| crystal | symmetry | system | functional | remark | result | measured |
|---|---|---|---|---|---|---|
| RhSnTe | P21/c | - | r2SCAN + spin-orbit coupling | The undoped crystal's own electrons and holes change the coefficient by 10 μV/K or more up to 10¹⁸ per cm³ at 300 K, up to 10¹⁹ at 600 K and up to 10²⁰ at 900 K, and the second set's often at heavier doping and lower temperature too. Those values hang on the gap, and on giving electrons and holes the same relaxation time. r2SCAN usually makes a gap too narrow. HSE06 gives these bands a gap of 0.49 eV | 300 K intrinsic carrier concentration 1.1e+17 cm^-3; 600 K intrinsic carrier concentration 4.4e+18 cm^-3; 900 K intrinsic carrier concentration 2.6e+19 cm^-3 | - |
| BiAsSe3 | R3m | at 3 GPa | BLYP+D3(BJ) | - | minimum optical phonon frequency ω_min at the Γ point (imaginary modes negative) 64.05 cm-1 | - |
| Pd4Cu3In2 | C2/m | (1 0 0) facet, d_slab = 8.0 Å | LDA | doubtful: it includes the strain energy of another functional's geometry | surface energy γ 1.68 J/m2 | - |
| Li2ZnGeSe4 | I-42m | - | rev-vdW-DF2 | - | calculated band gap E_g 1.08 eV | Li2ZnGeSe4 (monoclinic, Pc): band gap = 1.86 eV |
| V3Cr3Sn2 | R32 | SL with (m, n) = (1, 1) | r2SCAN+rVV10 | - | cell volume per atom 14.0 Å^3/atom | - |
| K2Sn2O3 | I213 | electrons | r2SCAN + spin-orbit coupling | - | thermoelectric power (TEP) at room temperature with doping of 1e+18 per cubic centimetre -507 μV/K; thermoelectric power (TEP) at room temperature with doping of 1e+19 per cubic centimetre -310 μV/K; thermoelectric power (TEP) at room temperature with doping of 1e+20 per cubic centimetre -132 μV/K; thermoelectric power (TEP) at room temperature with doping of 1e+21 per cubic centimetre -62 μV/K | - |
| ScMoGa | Imma | - | r2SCAN | - | n(Sc 3d) per atom summed over filled states 1.7; DOS-weighted average of E − E_F over occupied Sc 3d states -1.69 eV; n(Mo 4d) per atom summed over filled states 5.4; DOS-weighted average of E − E_F over occupied Mo 4d states -2.15 eV; n(Ga 4s) per atom summed over filled states 1.1; DOS-weighted average of E − E_F over occupied Ga 4s states -7.15 eV | - |
| Rb3YAc2S6 | C2/m | - | r2SCAN + spin-orbit coupling | - | spin splitting ΔE_VB 0.00 meV; spin-splitting parameter α of the valence band 0.00 eV Å; spin splitting of the conduction band 0.00 meV; coefficient α of the linear-in-k spin splitting in the conduction band 0.00 eV Å | - |
| CuAlTeS | I212121 | holes | HSE06 + spin-orbit coupling | - | maximum S²σ/τ at room temperature 34 ×10¹⁰ W/(m K² s); maximum S²σ/τ at 600 K 69 ×10¹⁰ W/(m K² s); maximum S²σ/τ at 900 K 90 ×10¹⁰ W/(m K² s) | - |
| NpZn3P3 | P63/mmc | - | HSE06 | - | calculated band gap E_g 0.00 eV | - |
| C8H18Cl2N2PtS2 | P-1 | - | r2SCAN+rVV10 | - | n(C 2p) per atom summed over filled states 2.9; occupied C 2p band centre relative to the VBM -5.47 eV; n(S 3p) per atom summed over filled states 3.9; occupied S 3p band centre relative to the VBM -3.32 eV; n(Cl 3p) per atom summed over filled states 5.5; occupied Cl 3p band centre relative to the VBM -2.39 eV | - |
| FeNi6Zn5 | Cmmm | - | r2SCAN | - | product of resistivity and electron mean free path along the least favourable axis 27.9 ×10⁻¹⁶ Ω m² | - |
| Ti5Ni7 | P-3m1 | - | r2SCAN | - | Ni–Ni nearest-neighbor distance 2.34 angstrom; minimum titanium–nickel bond distance d_min 2.41 angstrom | - |
| CsBiZnF6 | P-31c | - | r2SCAN | - | valence-band separation E_v1 − E_v2 0.00 eV | - |
| β-Al0.25Ga1.75O3/β-AlGaO3 interface, (−201) orientation, at the in-plane lattice constant of β-Al0.25Ga1.75O3 | - | - | a dielectric-dependent hybrid + spin-orbit coupling | - | conduction band offset (second layer relative to the first layer) 0.712 eV; calculated band gap of the first layer 5.306 eV; calculated band gap of the second layer 6.143 eV | - |
| Zr2Au3Ga | Fmmm | - | r2SCAN | - | D(E_F) 0.48 per eV per atom | - |
| NiAuF6 | R-3 | - | r2SCAN+U | without LO-TO splitting | top zone-centre optical mode 570 cm-1 | - |
| 1L GeS on a TiTe2 electrode | - | - | r2SCAN+rVV10 with HSE06 band edges | this method failed a lab check: a barrier's change between two contacts, against spectra | n-type Schottky barrier 1.78 eV; p-type Schottky barrier 0.622 eV | - |
| Mg3MoO6 | R3 | - | RPA@r2SCAN | - | E_form -2.60 eV/atom | - |
| WPd3Pt12 | P4/mmm | - | r2SCAN | - | Fermi-level DOS projected onto W 5d orbitals (per eV per W atom) 0.86; Fermi-level DOS projected onto Pd 4d orbitals (per eV per Pd atom) 1.37; Fermi-level DOS projected onto Pt 5d orbitals (per eV per Pt atom) 1.21 | - |
| La2YTi | Pmmm | on the lattice of La2YSc | r2SCAN | - | calculated band gap E_g 0.00 eV | - |
| SrBiO2Br | Cmcm | - | r2SCAN | - | main component V_zz of the EFG tensor at Br -1.00 ×10²¹ V/m²; Br quadrupolar asymmetry parameter η_Q 0.00; magnitude of C_Q(Br) 7.48 MHz; frequency of the uppermost Br NQR line 3.74 MHz | - |
| SrCaRu2Ge2 | P4mm | - | r2SCAN | - | calculated band gap E_g 0.00 eV | - |
| monoclinic HfO2 | P21/c | C on O's site next to interstitial F | r2SCAN | C_O–F_i(+5) can rearrange into a lower defect; C_O–F_i(+5) may not be converged; C_O–F_i can rearrange into a lower defect; the host may rearrange around C_O(+6); C_O(+6) may not be converged; F_i can rearrange into a lower defect | binding energy (C_O[+6] + F_i[-1] → (C_O–F_i)[+5], > 0 is attractive) 1.45 eV | - |
| WVCSi | Pmm2 | - | PBEsol | - | minimum optical phonon frequency ω_min at the Γ point (imaginary modes negative) 120.9 cm-1; λ_e-ph 0.837; mean free path of electrons at room temperature 1.974 nm | - |
| delta-Pd2Al3 | P-3m1 | -1% isotropic strain within the (11-20) plane | MVS | - | density of states N(E) averaged over approximately E_F ± 0.2 eV 0.219 states/eV per atom | - |
| Ag3SbO4 | P4122 | holes | HSE06 + spin-orbit coupling | - | thermoelectric power (TEP) at room temperature with doping of 1e+18 per cubic centimetre 627 μV/K; thermoelectric power (TEP) at room temperature with doping of 1e+19 per cubic centimetre 430 μV/K; thermoelectric power (TEP) at room temperature with doping of 1e+20 per cubic centimetre 244 μV/K; thermoelectric power (TEP) at room temperature with doping of 1e+21 per cubic centimetre 102 μV/K | - |
| Pb3Zn2Te5 | R3m | - | rVV10 | - | minimum optical phonon frequency ω_min at the Γ point (imaginary modes negative) 15.83 cm-1 | - |
| Ca2Ge | Fm-3m | gallium-on-germanium substitution | r2SCAN with HSE06 band edges | - | (+1/0) thermodynamic transition level above the valence band edge 0.53 eV; (+1/0) thermodynamic transition level below the conduction band edge 0.50 eV; (0/-1) thermodynamic transition level above the valence band edge 0.93 eV; (0/-1) thermodynamic transition level below the conduction band edge 0.10 eV | - |
| ZnWO4 | C2/c | - | rev-vdW-DF2 | - | cell volume per atom 12.3 Å^3/atom | ZnWO4 (P2/c): volume = 11.07 Å³/atom (293 K, diffraction) |
| Ba2Mg(BO3)2 | R-3m | - | HSE06 | - | electronic dielectric constant 3.18; refractive index 1.78; birefringence Δn 0.111; below-bandgap Fresnel reflectance 0.079; α_el 13.8 Å³ per formula unit | - |
| zinc-blende CdTe | F-43m | phosphorus-phosphorus pair (P_Te–P_Te) | HSE06 | the host may rearrange around P_Te(+1) | binding energy (P_Te[+1] + P_Te[+1] → (P_Te–P_Te)[+2], > 0 is attractive) 0.97 eV | - |